{"formula": "Ba2GdInSe5", "sg": "Cmc21", "case": "structure relaxed with r2SCAN+rVV10", "xc": "HSE06", "calculated minimum direct band gap [eV]": 2.01, "measured": "band gap = 2.24 eV (diffuse reflectance)"}
{"formula": "LiEuBS3", "sg": "Pnma", "xc": "HSE06", "calculated minimum direct band gap [eV]": 2.01}